Simulation summary

rock-salt SrO (space group Fm-3m) / GW (G₀W₀@PBE) / calculated band-gap energy 4.90 eV; vs experiment: band gap 5.8 eV
FeCa9O10 (space group R-3m) / r2SCAN+U (remark: the magnetic order is undecided) / maximum on-site magnetic moment 3.56 μ_B / saturation magnetisation μ_0M_s 0.17 T / FM stabilisation energy against the most favourable competing order 0.0 meV per magnetic atom
MgSc2Ge2 (space group P4/mbm) / DFT (r2SCAN) / shear modulus 67 GPa / tensile modulus 160 GPa
Ga2Rh3Ac (space group P6/mmm) / r2SCAN+rVV10 / formation enthalpy -0.86 eV/atom
YLiCSe (space group C2/m) / rev-vdW-DF2 / mean atomic volume 17.5 Å3/atom
GaTiY (space group P4/nmm) / PET-OMat-S (machine-learned potential) / formation enthalpy -0.43 eV/atom
AlBaKF6 (space group P63mc) / DFT (r2SCAN) / highest Γ-point phonon frequency without LO–TO splitting 651 cm^-1 / frequency ω of the phonon with the highest infrared intensity 593 cm^-1 / ratio of strongest-line to total infrared intensity (I_max/I_tot) 37 % / integrated molar absorption coefficient of the strongest IR line 809 km/mol per formula unit / total IR intensity per unit volume 17.26 km/mol per Å³
BaZrF6 (barium fluorozirconate) (space group R-3m) / DFT (r2SCAN) / mean atomic volume 15.5 Å3/atom; vs experiment: BaZrF6 (Cmme): volume 15.02 Å³/atom (293 K, diffraction)
Y5GeSi2 (space group Cmcm) / r2SCAN+rVV10 / mean atomic volume 24.7 Å3/atom
half-Heusler LiZnAs (space group F-43m) / DFT-PBEsol / mean phonon thermal conductivity κ_ph at a temperature of 300 K 6.473 W/m·K / mean phonon thermal conductivity κ_ph at room temperature, excluding phonon-isotope scattering 6.634 W/m·K
TlNaTe2 (space group I-42d) / DFT (r2SCAN) / density 5.00 g/cm3 / E_hull (compound itself excluded from the hull) 65 meV per atom / cohesive energy (E_coh) 2.44 eV/atom
Fe2MgF6 (space group P1) / r2SCAN+U / net magnetic moment μ 0.44 μB/atom
Hf3MoAl2N2 (space group P3m1) / MACE-MPA-0 (machine-learned potential) / Hill shear modulus 79.19 GPa / E_Hill 202.6 GPa / elastic tensor component C11 245.4 GPa / elastic tensor component C12 84.74 GPa / elastic tensor component C13 117.4 GPa / elastic tensor component C33 251.5 GPa
Ta2EuK2O7 (space group I4/mmm) / DFT (r2SCAN) / formation enthalpy -3.00 eV/atom
YCI (space group C2/m) / DFT-PBE / density 4.63 g/cm3 / E_hull (compound itself excluded from the hull) -23 meV per atom / cohesive energy (E_coh) 5.34 eV/atom / electronic DOS g(E_F) 0.31 per eV per atom
CdPb2S2Se (space group P-3m1) / PBE0 / calculated band-gap energy 1.78 eV
B11 AgZr (space group P4/nmm), under 12 GPa / DFT-PBEsol / mean atomic volume 17.8 Å3/atom; vs experiment: AgZr (P4/nmm) at ambient pressure: volume 19.85 Å³/atom (diffraction)
YCsTe2 (space group R-3m) / DFT (LDA) / formation enthalpy -1.43 eV/atom
VSbO4 (vanadium antimonate) (space group Cc) / r2SCAN+rVV10 / mean atomic volume 12.2 Å3/atom
NbLa3S6 (space group R-3c) / r2SCAN+rVV10 / mean atomic volume 22.6 Å3/atom
H6OSCl2 (space group Pm) / r2SCAN+D4 / density 1.63 g/cm3
CuLiO2 (space group P3m1) / DFT (r2SCAN) / maximum on-site magnetic moment 1.01 μ_B / saturation magnetisation μ_0M_s 0.00 T / FM stabilisation energy against the most favourable competing order -10.2 meV per magnetic atom
MoSBr (space group F-43m) / an optimally tuned hybrid (PBE-based, with a spin-orbit correction) / calculated E_g^dir − E_g (optimally tuned hybrid) 0.02 eV
HgCdSeTe (space group P3m1) / PET-OMAD-S (machine-learned potential) / formation enthalpy -0.29 eV/atom